{"compound": "P4ON6", "space_group": "Pnnm", "system": "holes", "method": "r2SCAN+SOC", "thermopower S with 1e+18 carriers/cm³ at 600 K [μV K⁻¹]": 825, "thermopower S with 1e+19 carriers/cm³ at 600 K [μV K⁻¹]": 627, "thermopower S with 1e+20 carriers/cm³ at 600 K [μV K⁻¹]": 428, "thermopower S with 1e+21 carriers/cm³ at 600 K [μV K⁻¹]": 232}
{"compound": "C24H24CuN6O14S2", "space_group": "P-1", "method": "r2SCAN+SOC", "Cu orbital magnetic moment (spin quantization axis along [1 −0.21 −0.78]) [μB]": 0.021, "Cu orbital magnetic moment (spin quantization axis along [1 −0.41 0.81]) [μB]": 0.021}
{"compound": "Mn2RuIr9", "space_group": "P4/mmm", "method": "r2SCAN meta-GGA", "largest spin magnetic moment in an atom-centered sphere [μB]": 3.46}
{"compound": "C15H9F3O2", "space_group": "P21", "method": "r2SCAN+rVV10", "effective electron mass in the b direction [m_e]": 30, "electron m* at 6° relative to the a axis [m_e]": 37}
{"compound": "Ca3InN3", "space_group": "Cmcm", "system": "evaluated at temperature T = 600 K", "method": "r2SCAN meta-GGA", "cubic anharmonic force as a percentage of the harmonic force at classical thermal displacements": 24, "100 × τ_4ph⁻¹/τ_total⁻¹ for heat-carrying modes": 12, "off-diagonal contribution to lattice thermal conductivity in percent": 16}
{"compound": "Tl2Sn3I8", "space_group": "C2/m", "method": "r2SCAN+rVV10", "energy above the ground-state hull [meV/atom]": 42, "atomisation energy per atom [eV atom⁻¹]": 2.61, "density [g cm⁻³]": 5.18, "spin-orbit-corrected formation energy per atom [eV atom⁻¹]": -0.511}
{"compound": "Cs2Na3LiP2", "space_group": "Pm", "method": "PET-OMat-S (machine-learned potential)", "maximum zone-centre vibrational frequency of the computational cell [cm^-1]": 295.3}
{"compound": "CoCN2", "space_group": "P63/mmc", "method": "r2SCAN meta-GGA", "remark": "without LO-TO splitting", "top zone-centre optical mode [cm^-1]": 2178, "lab value": "highest zone-centre phonon 2090 cm⁻¹ (powder, infrared absorption in KBr)"}
{"compound": "ScAlO3", "space_group": "P63cm", "method": "HSE06 hybrid DFT", "volume [Å^3/atom]": 10.2, "lab value": "ScAlO3 (Pnma): volume 9.30 Å³/atom (283 K, diffraction)"}
{"compound": "AuSnSb", "space_group": "F-43m", "method": "DFT (PBEsol)", "remark": "doubtful", "electronic DOS in a window of about ±0.2 eV centered on the Fermi energy [states/eV per atom]": 0.345}
{"compound": "La2Pt3Al4Sn", "space_group": "P-4m2", "system": "Ga substituting for Sn, 1 in 4", "method": "r2SCAN meta-GGA", "unit-cell edge length a [Å]": 4.375, "c-axis length [Å]": 10.57, "mean dopant–neighbour distance over the 4 closest atoms [Å]": 2.558, "atomic volume change ΔΩ/Ω_0 [%]": -0.834}
{"compound": "Rh", "space_group": "Fm-3m", "system": "Ti migration by the vacancy mechanism, fcc, on Rh's site, paired with a vacancy of Rh", "method": "r2SCAN meta-GGA", "ΔE_m for 3D migration [eV]": 1.81, "highest transition-state energy among solute hops [eV]": 1.07, "activation energy of diffusion [eV]": 3.70, "E_form(vacancy) [eV]": 1.81, "solute-vacancy binding energy (positive = attractive) [eV]": -0.08}
{"compound": "SrCaMgGa", "space_group": "F-43m", "method": "r2SCAN meta-GGA", "Sr 4d PDOS at E_F (states/eV/Sr atom)": 0.58, "Ca 3d PDOS at E_F (states/eV/Ca atom)": 0.49, "Ga 4s PDOS at E_F (states/eV/Ga atom)": 0.023, "Ga 4p PDOS at E_F (states/eV/Ga atom)": 0.79}
{"compound": "ScZn3P3", "space_group": "P63/mmc", "method": "r2SCAN meta-GGA", "conduction-band effective mass [m_e]": 0.73}
{"compound": "Zr2Pt2GaSb", "space_group": "I-42d", "system": "uniaxial strain ∥ [110]: +2.4%", "method": "r2SCAN meta-GGA", "lowest Γ-point phonon frequency excluding acoustic modes (imaginary reported as negative) [cm^-1]": 95.18}
{"compound": "La3MoC3", "space_group": "Cmcm", "method": "r2SCAN meta-GGA", "σ_abs/V for a small spherical nanoparticle in water at λ = 400–700 nm [μm²/μm³]": 14, "σ_abs/V for a small spherical nanoparticle in water at λ = 700–1350 nm [μm²/μm³]": 5.4}
{"compound": "IrS2", "space_group": "Pnma", "system": "substitutional O impurity at the S site, growth environment most conducive to this defect, lattice site 4c (0.49, 0.25, 0.72)", "method": "r2SCAN with HSE06 band edges", "midgap formation energy [eV]": 0.91}
{"compound": "HfZr2Pt3Ni3Zn3", "space_group": "Imm2", "method": "r2SCAN+rVV10", "volume [Å^3/atom]": 15.1}
{"compound": "Mg2Pd5As", "space_group": "Pbam", "method": "r2SCAN meta-GGA", "bulk elastic modulus [GPa]": 137}
{"compound": "LiSn", "space_group": "P2/m", "method": "r2SCAN meta-GGA", "volume [Å^3/atom]": 20.6, "lab value": "volume 20.53 Å³/atom (diffraction)"}
{"compound": "o-Zr3N4", "method": "r2SCAN+SOC", "S_undoped(900 K) with DOS scattering [μV K⁻¹]": 504}
{"compound": "Fr3ICl2", "space_group": "P-3m1", "method": "r2SCAN+rVV10 shifted to the HSE06 gap", "photon energy hν at the 1 per micron onset of direct absorption [eV]": 4.64, "calculated E_onset − E_g [eV]": 0.10, "photon energy hν at the 10 per micron onset of direct absorption [eV]": 5.71, "direct-transition absorption coefficient α(589 nm) [per μm]": 0.00, "theoretical maximum power conversion efficiency of a 0.5 μm thick solar cell from direct absorption [%]": 0.0}
{"compound": "Mg3Cu3Ga8", "space_group": "Immm", "system": "H at an interstitial site", "method": "r2SCAN meta-GGA", "binding energy of a single interstitial H atom [eV]": -0.64, "partial atomic volume of a single added H atom [Å³]": 2.9, "change in total magnetization of the cell upon insertion of one H atom [μB]": 0.00}
{"compound": "Hg2GeSiP4", "space_group": "I-42m", "system": "face: (0 0 1)", "method": "r2SCAN+rVV10", "remark": "with most of the surface rearranged", "Wulff-averaged surface energy [J/m2]": 0.66, "percentage of total facet area from the dominant form in the equilibrium morphology [%]": 44, "flatness of the equilibrium crystal habit": 1.08, "elongation of the Wulff shape": 1, "sphericity of the equilibrium crystal shape": 0.97, "E_form (5 nm NP) [eV atom⁻¹]": 0.131}